Calculated properties

- Rb2HgF4 in I4/mmm: HSEsol theoretical least direct gap 5.22 eV, density 5.28 g/cm³, energy above competing phases 7 meV/atom
- thulium oxyiodide in #129: HSE06 (remark: 4f levels left out) theoretical band gap 4.30 eV
- tin(IV) sulfide in #58: HSE06 theoretical band gap 1.00 eV [observed: SnS2 (P-3m1): band gap = 2.28 eV (single crystal, 300 K, indirect, XPS and IPES)]
- TaSb in #187: PET-OMAD rise of pressure for each kelvin at fixed volume and 300 K by a learned potential 2.71 MPa/K
- Rb in Im-3m: PBEsol volume 86.2 Å³ per atom [observed: volume = 88.23 Å³/atom (77 K, diffraction)]
- Pt5TlAs in P4/mmm: LDA depth of absorption at 30.4 nm by TDDFT 9.9 nm, depth of absorption at 58.4 nm by TDDFT 6.5 nm, reflectance at 30.4 nm by TDDFT 2.31 %, reflectance at 58.4 nm by TDDFT 15.6 %
- LiCaRhCl6 in #163, compare: mixture: LDA volume in LDA 20.67 Å³ per atom, formation energy in LDA -1.683 eV per atom
- zinc silicon nitride in #166, (0001) in-plane biaxial strain of -0.8%: PBEsol lattice constant a 2.796 Å, lattice constant c 14.93 Å, density 5.989 g/cm³, mean distance to the nearest neighbour 1.976 Å, shortest distance from Si to its first shell of neighbours 1.905 Å, longest distance from Si to its first shell of neighbours 1.905 Å
- Rb2FeO3 in C2/c, transition: Néel: r²SCAN+U fit to orders Curie-Weiss temperature by the fit to orders -247 K, magnon bandwidth by the fit to orders 33 meV, magnon speed by the fit to orders 13.3 km/s
- lithium aluminum sulfate in #12: r2SCAN net moment 0.00 μB per atom
- In4P3Bi in I-42m: revTPSS (remark: doubtful: it includes the strain energy of another functional's geometry) energy of formation -0.04 eV per atom
- MoTe2 in P21/m, sheet, 1 layer: PBE+D3(BJ) cleavage energy 0.58 J/m²
- MoCl3 in Pmmn: r²SCAN+rVV10 density 3.43 g/cm³, energy above competing phases 13 meV/atom, cohesive energy 3.74 eV/atom [observed: MoCl3 (phase not stated): density = 3.74 g/cm³]
- Sn2SSe in #166, (10-10) in-plane biaxial strain of -3%: PET-OMAD-S (machine-learned potential) lowest optical phonon at the zone centre (negative if imaginary) -31.36 cm⁻¹
- Cu2MnGeS4 in #31: r2SCAN net moment 0.00 μB per atom
- Nd3Eu3B5O15 in #186: a learned potential, at 300 K with vibrations, on a structure that the potential relaxed and DFT didn't volume at 300 K with vibrations by a learned potential 12.64 Å³ per atom